First-principles data

When InGaN2 (R-3m) (+2% uniaxial strain along [0001]) is calculated with GGA-PBEsol, the C33 is 404.2 GPa, the C44 is 96.93 GPa, the elastic strain energy is 4.859 meV/atom, the axial stress under uniaxial loading (tensile positive) is 7.413 GPa, the ν (Hill average) is 0.295 and the longitudinal sound velocity v_l (polycrystalline) is 6.231 km/s.
When LiHF2 (lithium hydrogen fluoride) (R-3m) is calculated with GGA-PBEsol, the C33 is 212.1 GPa, the C44 is 6.90 GPa and the ν (Hill average) is 0.335.
When geikielite (MgTiO3) (R-3) (at 5 GPa) is calculated with GGA-PBEsol, the C33 is 289.4 GPa, the C44 is 89.70 GPa, the ν (Hill average) is 0.293, the longitudinal sound velocity v_l (polycrystalline) is 8.953 km/s, the shear sound speed (polycrystalline) is 4.848 km/s and the θ_D from elastic constants is 749.5 K. Measurements on MgTiO3 (R-3) at ambient pressure find a Debye temperature of 687 K (from elastic constants, from the density and sound velocities measured by Liebermann). Measurements on MgTiO3 (ilmenite structure, R-3) at ambient pressure find a longitudinal speed of sound of 8.38 km/s (polycrystal) and a transverse speed of sound of 4.49 km/s (polycrystal).
When BaAlSiH (P3m1) (-0.8% uniaxial strain along [0001]) is calculated with GGA-PBEsol, the C33 is 64.64 GPa, the C44 is 45.90 GPa, the elastic strain energy is 0.252 meV/atom, the axial stress under uniaxial loading (tensile positive) is -0.444 GPa, the ν (Hill average) is 0.193 and the longitudinal sound velocity v_l (polycrystalline) is 5.271 km/s.
When Zr2TaWN2 (P4mm) is calculated with GGA-PBEsol, the C33 is 217.1 GPa, the C44 is 45.42 GPa, the ν (Hill average) is 0.325, the longitudinal sound velocity v_l (polycrystalline) is 4.853 km/s, the shear sound speed (polycrystalline) is 2.469 km/s and the θ_D from elastic constants is 338.2 K.
When CaCN2 (calcium carbodiimide) (R-3m) (+1.5% biaxial strain in the (0001) plane) is calculated with GGA-PBEsol, the C33 is 195.4 GPa, the C44 is 7.11 GPa, the elastic strain energy is 1.949 meV/atom, the ⟨σ_∥⟩ (tension positive) is 1.587 GPa and the ν (Hill average) is 0.370.
When MoZr2C2N (P3m1) is calculated with r²SCAN, the C33 is 463.9 GPa, the C44 is 178.4 GPa, the intraband plasma frequency ω_p (isotropic average) is 3.135 eV, the unscreened plasma energy in the basal plane is 3.490 eV, the unscreened plasma frequency along c is 2.263 eV and the direction-averaged resistivity scaling figure of merit (ρ_0λ) is 17.79 10⁻¹⁶ Ω m².
When rutile germanium oxide is calculated with GGA-PBEsol, the C33 is 535.6 GPa, the C44 is 142.6 GPa, the ν (Hill average) is 0.258, the longitudinal sound velocity v_l (polycrystalline) is 8.113 km/s, the shear sound speed (polycrystalline) is 4.635 km/s and the θ_D from elastic constants is 726.7 K. Measurements on GeO2 (P42/mnm) find a C33 of 599.4 GPa (rutile structure, 298 K), a C44 of 161.5 GPa (rutile structure, 298 K), a Poisson's ratio of 0.256 (rutile, 293 K, Hill average of single-crystal elastic constants, ultrasonic pulse), a longitudinal speed of sound of 8.56 km/s (rutile, 293 K, Hill average of single-crystal elastic constants, ultrasonic pulse), a transverse speed of sound of 4.9 km/s (rutile, 298 K) and a Debye temperature of 870 K (tetragonal).